Simulation summary

1. In4GaAs3Sb2 (R3m): optB88-vdW elastic constant C44 19.18 GPa, Poisson's ratio (Hill average) 0.298, Vickers hardness (empirical estimate) 3.026 GPa, longitudinal speed of sound in a polycrystal 3.648 km/s, transverse speed of sound in a polycrystal 1.957 km/s, elastic Debye temperature 205.7 K
2. TiO2 (titania) (Pbcn, No. 60): r²SCAN mean Bader basin volume (Ti) 6.9 Å³, mean Bader basin volume (O) 12.1 Å³
3. Cu2Th3S7 (P6_3, No. 173): r²SCAN calculated least direct gap with spin-orbit coupling 1.60 eV
4. LiPt2Al (I4/mmm), (112) surface: r²SCAN work function 4.5 eV
5. Mn2Ni3Pt3 (Pmmm, No. 47): r²SCAN sizes of spin moments (with spin-orbit coupling, Mn) 3.80 μB, sizes of spin moments (with spin-orbit coupling, Ni) 0.81 μB, sizes of spin moments (with spin-orbit coupling, Pt) 0.29 μB, net spin moment (with spin-orbit coupling) 10.65 μB per formula unit
6. SrNiP6 (C2/m, No. 12): r²SCAN volume 20 Å³/atom
7. MgFeTeO6 (P312, No. 149): r2SCAN+U energy above hull 101 meV/atom, density 5.08 g/cm³, formation energy with spin-orbit coupling -1.630 eV/atom
8. Ti4C2BiAs (P-6m2): r²SCAN plasma frequency 3.84 eV, rms Fermi velocity 4.07 ×10⁵ m/s, resistivity times mean free path 14.1 ×10⁻¹⁶ Ω m², lowest plasma frequency 1.94 eV, highest plasma frequency 4.50 eV, resistivity times mean free path along best axis 10.4 ×10⁻¹⁶ Ω m²
9. Ag2CuIn (Pmmm, No. 47): HSE lowest optical phonon at the zone centre (negative if imaginary) 84.07 cm⁻¹
10. zinc-blende ZnS: HSE (remark: without LO-TO splitting) top optical phonon 271 cm-1; vs experiment: highest zone-centre phonon = 277 cm⁻¹ (Raman scattering at room temperature)
11. Y2MnRu3 (R-3m, No. 166): r²SCAN density 8.32 g/cm³
12. CsCaAlTe3 (Cmcm, No. 63): r2SCAN+rVV10 electrons per atom (filled shells, Cs 5p) 6.0, band centre from the valence band top (filled shells, Cs 5p) -8.49 eV, electrons per atom (filled shells, Al 3p) 1.9, electrons per atom (filled shells, Te 5s) 1.8, band centre from the valence band top (filled shells, Te 5s) -10.41 eV, electrons per atom (filled shells, Te 5p) 4.9
13. YCo3 (Cmcm), (110) surface: r²SCAN surface energy 1.6 J/m2
14. KBiCuCl6 (C2, No. 5): HSE sizes of the largest moments within atomic spheres (Cu) 0.68 μB
15. Sr2ZrO4 (Pbam), interstitial O, in the growth that favours it most: r2SCAN with HSE06 band edges (remark: further charges may be stable) formation energy with Fermi level in mid gap 0.65 eV
16. V3C2 (Cmcm): DFT-LDA (remark: doubtful: it includes the strain energy of another functional's geometry) energy of formation -0.6 eV/atom
17. Ti3CAs (Cmcm): r²SCAN net moment 0.0 μB/atom
18. AuTaO3 (R-3c, No. 167), in the unit cell of AgTaO3: HSE (remark: doubtful: two programs disagree under PBEsol) lowest optical phonon at the zone centre (negative if imaginary) -65.08 cm⁻¹
19. KTlH2Cl4 (I422, No. 97): r²SCAN quadrupole coupling size (Cl) 23.3 MHz, highest NQR line (Cl) 11.7 MHz
20. YAlSi (Cmcm, No. 63): GGA-PBEsol density of states within about 0.2 eV of the Fermi level 0.325 states/eV per atom, Drude plasma energy (mean over directions) 3.519 eV, resistivity times mean free path, ρλ (mean over directions) 23.76 10⁻¹⁶ Ω m²
21. scrutinyite (lead(IV) oxide), scandium at the lead position, 1 of 8 replaced: r²SCAN net spin moment of the cell 1 μB, largest spin moment on one atom 0.482 μB
22. FePt3Cu2 (Cmmm, No. 65): r²SCAN mean Bader charge (Fe) 0.95 e, mean Bader charge (Pt) -0.56 e, mean Bader charge (Cu) 0.36 e
23. NiAl5 (P4/mmm): r²SCAN states at the Fermi level 0.32 per eV per atom
24. V5S6 (P-31c): r²SCAN electrons per atom (filled shells, V 3d) 3.8, band centre from the Fermi level (filled shells, V 3d) -1.98 eV, electrons per atom (filled shells, S 3p) 4.7, band centre from the Fermi level (filled shells, S 3p) -4.23 eV
25. K2CaTiO4 (Pmn2_1, No. 31): r²SCAN volume 18 Å³/atom
26. BiInO3 (Pna21): r²SCAN electron mass (along b) 0.81 m_e, electron mass (along c) 1.3 m_e, electron mass (along a) 2.2 m_e
27. orthorhombic ScSi (001) on a hexagonal AlN (11-20) substrate, coincidence cell 2: r2SCAN+rVV10 with HSE06 band edges (remark: this method failed a lab check: a barrier's change between two metals on one substrate) electron barrier 2.45 eV, hole barrier 3.20 eV
28. VMoSe3Te (P3m1, No. 156): optB88-vdW (remark: doubtful: it includes the strain energy of another functional's geometry) energy of formation -0.6 eV/atom
29. NH4Be2(BO3)F2 (ABBF) (R3, No. 146), p-type carriers: HSE06+SOC Seebeck coefficient at 900 K (doping 1e+18 per cm³) 831 μV/K, Seebeck coefficient at 900 K (doping 1e+19 per cm³) 633 μV/K, Seebeck coefficient at 900 K (doping 1e+20 per cm³) 434 μV/K, Seebeck coefficient at 900 K (doping 1e+21 per cm³) 238 μV/K
30. MnFe2PtN (P4/mmm): r²SCAN mean Bader basin volume (Mn) 9.4 Å³, mean Bader basin volume (Fe) 9.8 Å³, mean Bader basin volume (Pt) 21.2 Å³, mean Bader basin volume (N) 8.8 Å³
31. Ba2Sn3O8 (C2/m), Ba vacancy: r2SCAN with HSE06 band edges zero phonon line (electron capture at charge -1) 2.09 eV, relaxation energy (electron capture at charge -1) 1.09 eV, mean phonon energy (electron capture at charge -1) 54 meV, lower bound on the Huang Rhys factor (electron capture at charge -1) 20.4, classical barrier to nonradiative capture (electron capture at charge -1) 0.23 eV, emission peak if radiative (electron capture at charge -1) 1.00 eV
32. RbGaSbH (P3m1, No. 156): GGA-PBEsol calculated band gap 0.7 eV